DFT results

We ran r2SCAN meta-GGA on Ni2CoAl [P4/mmm] and found that its volume is 11.2 Å³/atom.

When Y<sub>5</sub>Ge<sub>3</sub> [P6<sub>3</sub>/mcm, hexagonal] is calculated with r2SCAN meta-GGA, the Fermi velocity is 2.24 10⁵ m/s.

We ran DFT-LDA on GaBP<sub>2</sub> [R3m, rhombohedral] (remark: doubtful: the gap is so narrow that the bands may be inverted) and found that its mean electron effective mass is 0.31 m_e.

We ran r2SCAN meta-GGA on BeCu<sub>2</sub>GeS<sub>4</sub> [I-42m, tetragonal] and found that its density is 4.08 g/cm³, its energy above competing phases is 26 meV/atom and its cohesive energy is 4.00 eV/atom.

When ruthenium monoaluminide (RuAl) [P4/mmm, tetragonal] (keeping the RuIr lattice) is calculated with GGA-PBEsol, the density of states within about 0.2 eV of the Fermi level is 1.117 states/eV per atom, the Drude plasma energy (mean over directions) is 7.647 eV, the Drude plasma energy (in the basal plane) is 7.887 eV, the Drude plasma energy (along c) is 7.142 eV, the resistivity times mean free path, ρλ (mean over directions) is 4.876 10⁻¹⁶ Ω m² and the resistivity times mean free path, ρλ (in the basal plane) is 4.548 10⁻¹⁶ Ω m².

When fcc aluminium (+0.5% (110) biaxial strain) is calculated with GGA-PBE, the density of states within about 0.2 eV of the Fermi level is 0.405 states/eV per atom, the mean Fermi velocity is 14.37 10⁵ m/s, the Drude plasma energy (mean over directions) is 12.38 eV and the resistivity times mean free path, ρλ (mean over directions) is 5.097 10⁻¹⁶ Ω m². In the lab, unstrained Al (Fm-3m) shows a plasma energy of 14.9 eV and a product of resistivity and mean free path of 7.6 10⁻¹⁶ Ω m² (single crystal, by Fuchs' model, residual resistivity against thickness).

We ran r2SCAN+rVV10 on CuLiTe [P6<sub>3</sub>mc, hexagonal] and found that its energy above competing phases is 34 meV/atom.

When Li2Ti3S6 [R-3] is calculated with r2SCAN+rVV10, the volume is 16.9 Å³/atom.